Simulation summary

When Cu(001)/YVO₄(110) is calculated with r2SCAN+rVV10 (remark: this method failed a lab check: a work of adhesion's change between two substrates), the separation work is 0.84 J/m^2, the metal–substrate work of adhesion Wa (not exceeding 2σ_metal) is 0.84 J/m^2 and the wetting angle θ is 126 degrees.

When La3Rh2In3 (C2/m) is calculated with r2SCAN, the superconducting gap Δ is 0.071 meV, the London length λL is 83 nm, the SC coherence length (ξ) is 840 nm, the phonon-enhanced Sommerfeld coefficient is 14 mJ/(K² mol of formula units), the N(EF) for both spins is 0.49 per eV per atom and the unscreened plasma frequency is 2.9 eV.

When InCuPt (#129) is calculated with r2SCAN, the volume per atom is 16.7 Å^3/atom.

When the (11-20) surface of Ti3WAl2C2 (P3m1) (6.0 Å film) is calculated with HSE03 (remark: doubtful: it includes the strain energy of another functional's geometry), the surface energy per unit area is 2.73 J/m^2.

We ran r2SCAN on Pt₄Fe (#166) and found that its net magnetic moment μ is 0.81 μB per atom.

We ran r2SCAN on Zr2Co (Pnma) and found that its average Zr Bader charge is 1.11 e and its average Co Bader charge is -2.22 e.

When Ga₂Ni₅Co (#55) is calculated with r2SCAN, the electric field gradient (EFG) Vzz at cobalt nuclei is 4.26 ×10²¹ V/m², the Co-site field-gradient asymmetry parameter is 0.02, the magnitude of e²qQ/h at the Co site is 43.3 MHz, the highest nuclear quadrupole resonance frequency of cobalt is 9.27 MHz, the electric field gradient (EFG) Vzz at gallium nuclei is -0.28 ×10²¹ V/m² and the Ga-site field-gradient asymmetry parameter is 0.32.

We ran HSE06 on V vacancy in scheelite-type LuVO4 (I41/a) (remark: further charges may be stable) and found that its Ec − ε(−2/−5) is 0.96 eV.

We ran HSE06 on Rb2PtSeS (Imm2) and found that its calculated bandgap energy is 2.23 eV.

When In2BC2 (I4/mmm) is calculated with PBEsol, the ΔHf is 0.81 eV per atom.

We ran r2SCAN+rVV10 on the Mössbauer hyperfine parameters of 121Sb in MgSb₂Se₄ (#12) and found that its antimony isomer shift referenced to InSb is -7.91 mm/s, its e²qQ for Sb is 0.92 mm/s, its electric field gradient (EFG) Vzz at antimony nuclei is -2.10 ×10²¹ V/m² and its Sb-site field-gradient asymmetry parameter is 0.35.

When Bi12SiO20 (I23) is calculated with HSE06, the calculated smallest direct gap is 4.05 eV, the calculated E_gap with SO coupling is 3.39 eV and the calculated min. direct gap (incl. SOC) is 3.47 eV. As measured, it has a band gap of 3.25 eV (single crystal, spectroscopic ellipsometry).

When K₂CdCr₂O₈·2H₂O (#2) is calculated with r2SCAN, the ΔHf is -1.68 eV per atom.

When Zn₂CaSrF₈ (#82) is calculated with r2SCAN, the maximum polar-mode LO frequency ωLO is 512 cm-1.

We ran r2SCAN on Hf2RhZn (P4/mmm) and found that its density of states at the Fermi energy including spin-orbit interaction is 0.59 per eV per atom and its cohesive energy Ec including the spin-orbit interaction is 5.23 eV per atom.

We ran SevenNet-l3i5 (machine-learned potential) on GaRuF₆ (#148) and found that its ΔHf is -2.10 eV per atom.